DFT results

[DFT-PBEsol] monoclinic GeSi₂N₄ (space group P2₁/m), -1.2% biaxial strain in the (001) plane: mean atomic volume = 11 Å³ per atom
[DFT-r2SCAN] orthorhombic Lu₃AsTe₂Cl₂ (space group Cmmm): density ρ = 6.57 g/cm3, energy relative to the most stable decomposition products = 47 meV per atom, cohesive energy of the solid = 4.76 eV per atom
[DFT-PBEsol] 2H delafossite CuInO₂: C33 = 337.6 GPa, C44 = 17.17 GPa, Poisson's ratio (Voigt–Reuss–Hill average) = 0.376, speed of sound (longitudinal, polycrystalline) = 5.364 km/s, polycrystalline transverse sound velocity = 2.394 km/s, elastic Debye temperature θD = 336.2 K
[r²SCAN+U] tetragonal MnWO₄ (space group I4₁md): density ρ = 7.17 g/cm3, energy relative to the most stable decomposition products = 95 meV per atom [measured: MnWO4 (huebnerite, P2/c): density = 7.228 g/cm³ (X-ray density)]
[vdW-DF-cx] cubic Rb₂NaRhF₆ (space group Fm3̄m): mean atomic volume = 15 Å³ per atom [measured: volume = 15.31 Å³/atom (diffraction)]
[SevenNet-0+D3(BJ) (machine-learned potential)] trigonal BaSr₂MgGe₂O₈ (space group P3̄m1): G_Hill = 53.15 GPa, E_Hill = 134.4 GPa, C11 = 155.4 GPa, C12 = 59.50 GPa, C13 = 48.38 GPa, C33 = 245.3 GPa
[PBE+D3(BJ)] rhombohedral BiNbC₂ (space group R3m), 2D sheet, 4 layers: cleavage energy = 0.6 J m-2
[r²SCAN+rVV10] orthorhombic Rb₃SiTe₄ (space group Cmcm): density ρ = 3.90 g/cm3, cohesive energy of the solid = 2.93 eV per atom, Fermi-level density of states = 0.79 per eV per atom
[r²SCAN+D4] monoclinic (C₂H₆O)(Cl₂) (space group P2/c): ΔEf = -0.3 eV per atom
[DFT-r2SCAN] orthorhombic Th₄Pa₃Ru₃ (space group Pnma): mean atomic volume = 26 Å³ per atom
[DFT-r2SCAN] (001) tetragonal La₃Ni₄B₄C₃ surface (space group I4/mmm), no spin: WF = 2.0 eV
[DFT-r2SCAN] CuAs2O4 (space group P42/mbc): spin polarisation of the current along its most favourable direction = 0.0 %, max. AM spin splitting = 0.00 eV, average AM spin splitting = 0.000 eV, stabilization energy of the best altermagnetic state over the best non-altermagnetic state = -2.0 meV per magnetic atom
[DFT-r2SCAN] monoclinic MnFe₂SiN₄ (space group C2): theoretical smallest direct gap = 0.75 eV
[r²SCAN+U] monoclinic Mn₂VO₄ (space group Cm): density ρ = 4.75 g/cm3, energy relative to the most stable decomposition products = 69 meV per atom
[DFT-r2SCAN] orthorhombic Tl₂MnFe₂S₅ (space group Imm2): density ρ = 5.41 g/cm3, energy relative to the most stable decomposition products = 68 meV per atom, cohesive energy of the solid = 3.77 eV per atom
[DFT-r2SCAN] monoclinic EuYScZrO₆ (space group P2₁): density ρ = 6.07 g/cm3, energy relative to the most stable decomposition products = 23 meV per atom, cohesive energy of the solid = 7.00 eV per atom
[PBEsol on HSE06 bands + SOC] rock-salt MgO, +3.38% shear strain between [001] and [110]: spherically averaged electron mobility μn (300 K) = 292.2 cm²/Vs [measured: unstrained MgO (Fm-3m): electron mobility = 10 cm²/(V s)]
[DFT (LDA)] trigonal ReMoS₂Se₂ (space group P3m1): min. optical phonon freq. at Γ (imag. as negative) = 32.96 cm⁻¹
[r²SCAN+rVV10] monoclinic SnBrF (space group P2₁): density ρ = 5.20 g/cm3, energy relative to the most stable decomposition products = 8 meV per atom, cohesive energy of the solid = 3.59 eV per atom
[LDA (VWN)] BeZnS2 (space group P-4m2), -3.6% uniaxial strain along [001]: conduction-band effective mass = 0.53 m0
[r²SCAN+rVV10] monoclinic Li₂CoBr₂Cl₂ (space group Pm): ΔEf = -1.5 eV per atom
[r²SCAN+rVV10] trigonal ScGe₂As₃S (space group P3m1): ΔEf = -0.6 eV per atom
[r²SCAN+rVV10] cubic Ba₂PtTe (space group Fm3̄m): magnetic moment = 0.0 μB per atom
[DFT-r2SCAN] RbNa(BF4)2 (space group P-3): ΔEf = -3.2 eV per atom
[PBE+D3(BJ)] Sb4SeTe5 (space group P2/m), sheet, 1 layer: cleavage energy = 0.5 J m-2
[DFT-r2SCAN] rhombohedral CsTlO₂ (space group R3̄m): ΔEf = -1.0 eV per atom
[r²SCAN+rVV10] monoclinic Rb₄PtC₁₆Cl₆ (space group Cm): density ρ = 3.16 g/cm3, energy relative to the most stable decomposition products = 38 meV per atom, cohesive energy of the solid = 5.94 eV per atom
[DFT-r2SCAN] tetragonal Mn₂ZnAs₂ (space group P4₂/nmc): mean atomic volume = 20 Å³ per atom [measured: Mn2ZnAs2 (P-3m1): volume = 19.13 Å³/atom (diffraction)]
[SCAN] tetragonal ordered Cd₀.₅Zn₀.₅S (space group P4̄m2), +2.4% biaxial strain in the (001) plane: mean atomic volume = 22 Å³ per atom
[DFT-HSE06] monoclinic CaBiO₂Cl (space group P2₁/m): theoretical band gap = 4.7 eV
[DFT-r2SCAN] tetragonal SrGa₂Te₄ (space group I422): density ρ = 5.22 g/cm3, energy relative to the most stable decomposition products = 12 meV per atom, cohesive energy of the solid = 3.24 eV per atom
[SCAN] delta′-NbN: electronic density of states near the Fermi level (within about 0.2 eV) = 0.182 states/eV per atom, average vF = 4.850 10⁵ m/s